First-principles data

Calculations on cubic NbCo4Pt [F-43m] with PBEsol+DMFT yield an electronic specific heat coefficient C_el/T of 68.16 mJ/(mol K²). With PBEsol+DMFT, we obtain for orthorhombic Mg2RuIn [Imm2] an electronic specific heat coefficient C_el/T of 3.636 mJ/(mol K²). Calculations on tetragonal TiFe2In [P4/mmm] with PBEsol+DMFT yield an electronic specific heat coefficient C_el/T of 33.064 mJ/(mol K²). With PBEsol+DMFT, we obtain for TaPd [P4/mmm] an electronic specific heat coefficient C_el/T of 3.536 mJ/(mol K²). Calculations on Zr2MnIr2CoAl2 [P-4m2] with PBEsol+DMFT yield an electronic specific heat coefficient C_el/T of 13.624 mJ/(mol K²). With PBEsol+DMFT, we obtain for a (10-10) film of FeB2 (about 10 Å thick, with Mn for the outermost Fe) an electronic specific heat coefficient C_el/T of 6.504 mJ/(mol K²). Calculations on cubic MgZrCo4 [F-43m] with PBEsol+DMFT yield an electronic specific heat coefficient C_el/T of 29.178 mJ/(mol K²). Calculations on hexagonal LaPdSn [P-62m] with PBEsol+DMFT yield an electronic specific heat coefficient C_el/T of 2.226 mJ/(mol K²). Calculations on MgZrNi2 [Fm-3m] with PBEsol+DMFT yield an electronic specific heat coefficient C_el/T of 7.584 mJ/(mol K²). With PBEsol+DMFT, we obtain for orthorhombic Ir5Pd [Cmmm] an electronic specific heat coefficient C_el/T of 16.470 mJ/(mol K²). Calculations on MgTiGa2 [P4/mmm] with PBEsol+DMFT yield an electronic specific heat coefficient C_el/T of 4.336 mJ/(mol K²). With PBEsol+DMFT, we obtain for the (001) surface of Y2FeC2 [C2/m] (11.3 Å film) an electronic specific heat coefficient C_el/T of 26.495 mJ/(mol K²). Calculations on Mn2MoN [R3m] with PBEsol+DMFT yield an electronic specific heat coefficient C_el/T of 23.580 mJ/(mol K²). With PBEsol+DMFT, we obtain for cubic NiZn7 [Fm-3m] an electronic specific heat coefficient C_el/T of 4.216 mJ/(mol K²). With PBEsol+DMFT, we obtain for tetragonal YTi2B2 [I4/mmm] (using the LaTi2B2 cell parameters) an electronic specific heat coefficient C_el/T of 13.545 mJ/(mol K²). With PBEsol+DMFT, we obtain for tetragonal FeCo2AlC [P4/mmm] (under biaxial strain of +1% in the (100) plane) an electronic specific heat coefficient C_el/T of 22.310 mJ/(mol K²). Calculations on tetragonal Fe3CoIn4 [P4/mmm] with PBEsol+DMFT yield an electronic specific heat coefficient C_el/T of 105.12 mJ/(mol K²). With PBEsol+DMFT, we obtain for CuAsSe4 [C2/m] (+5.4% shear strain between [100] and [010]) an electronic specific heat coefficient C_el/T of 7.494 mJ/(mol K²). With PBEsol+DMFT, we obtain for tetragonal Co4Al3Ge [P4/mmm] (under biaxial strain of -2% in the (001) plane) an electronic specific heat coefficient C_el/T of 23.464 mJ/(mol K²). With PBEsol+DMFT, we obtain for TiNbAlN [P-6m2] an electronic specific heat coefficient C_el/T of 4.732 mJ/(mol K²). Calculations on monoclinic CrCo2 [Cm] (at 8 GPa) with PBEsol+DMFT yield an electronic specific heat coefficient C_el/T of 14.115 mJ/(mol K²). Calculations on tetragonal ordered Ta0.5Nb0.5W [P4mm] with PBEsol+DMFT yield an electronic specific heat coefficient C_el/T of 2.952 mJ/(mol K²). Calculations on tetragonal ordered NiGa0.25Al0.75 [P4/mmm] with PBEsol+DMFT yield an electronic specific heat coefficient C_el/T of 2.000 mJ/(mol K²). With PBEsol+DMFT, we obtain for monoclinic TaTiVWS8 [P2/m] an electronic specific heat coefficient C_el/T of 44.98 mJ/(mol K²). Calculations on Pt2NiCu4 [C2/m] with PBEsol+DMFT yield an electronic specific heat coefficient C_el/T of 13.006 mJ/(mol K²). Calculations on tetragonal CaNi2As2 [P4/nmm] (under biaxial strain of -4.5% in the (001) plane) with PBEsol+DMFT yield an electronic specific heat coefficient C_el/T of 9.175 mJ/(mol K²). In experiments on CaNi2As2 (I4/mmm), the Sommerfeld coefficient is 9.3 mJ/(mol K²) (from 2 to 10 K, from the heat capacity, on a single crystal). With PBEsol+DMFT, we obtain for trigonal Ta3Nb3CN2 [P3m1] an electronic specific heat coefficient C_el/T of 10.503 mJ/(mol K²). Calculations on cubic TiAuZn2 [F-43m] with PBEsol+DMFT yield an electronic specific heat coefficient C_el/T of 5.780 mJ/(mol K²). Calculations on L21 NbCo2Al (under biaxial strain of +1.6% in the (001) plane) with PBEsol+DMFT yield an electronic specific heat coefficient C_el/T of 27.880 mJ/(mol K²). With PBEsol+DMFT, we obtain for orthorhombic ordered TiBr2.5I0.5 [Amm2] an electronic specific heat coefficient C_el/T of 18.820 mJ/(mol K²). With PBEsol+DMFT, we obtain for Co5Ge3 [P63/mcm] an electronic specific heat coefficient C_el/T of 59.656 mJ/(mol K²). Calculations on cubic CrRuFeGa [F-43m] with PBEsol+DMFT yield an electronic specific heat coefficient C_el/T of 26.132 mJ/(mol K²).